compound	symmetry	system	functional	remark	result	experiment
Be2Zn2TeS3	Cm	-	PBEsol+D3(BJ)	-	computed band gap 1.91 eV	-
TmPd2Si	No. 62	-	DFT (r2SCAN)	-	Tm 5d PDOS at E_F (states/eV/Tm atom) 0.40; Pd 4d PDOS at E_F (states/eV/Pd atom) 0.14; Si 3p PDOS at E_F (states/eV/Si atom) 0.31	-
V5Ru3	No. 123	+2.25% biaxial strain in (001), no Poisson relaxation	DFT (r2SCAN)	-	computed band gap 0.00 eV	-
Nb6InSi	No. 210	-	DFT (r2SCAN)	-	bulk modulus B_0 166 GPa	-
L12 FeNi3	-	-	DFT-LDA	-	orientation-averaged shear modulus G 117 GPa; polycrystalline elastic modulus E 303 GPa; polycrystalline Poisson's ratio ν 0.298; elastic stiffness constant C11 349 GPa; elastic stiffness constant C12 202 GPa; elastic stiffness constant C13 202 GPa	C11 = 246 GPa (298 K), C12 = 153.8 GPa (rectangular parallelepiped resonance)
Sr2HgSn	No. 225	-	r²SCAN+rVV10	-	magnetic moment 0.00 μB/atom	-
La3InO6	No. 36	V_In defect	r²SCAN with HSE06 band edges	further charges may be stable	no. of unpaired e⁻ (charge +2) 1; no. of unpaired e⁻ (charge +1) 0.00; no. of unpaired e⁻ (charge 0) 1; no. of unpaired e⁻ (charge -1) 0.00; no. of unpaired e⁻ (charge -3) 0.00	-
Hf3AuCN	No. 164	-	DFT (r2SCAN)	-	average QTAIM charge of Hf 1.89 e; average QTAIM charge of Au -1.49 e; average QTAIM charge of C -2.17 e; average QTAIM charge of N -2.00 e	-